The element gadolinium has an electron affinity of 20 kJ/mol. Terbium has an electron affinity of 13 kJ/mol. The element dysprosium has an electron affinity of 1.5 kJ/mol. What is the electron affinity of ytterbium? It is zero or negative, since the atom doesn't bind an extra electron.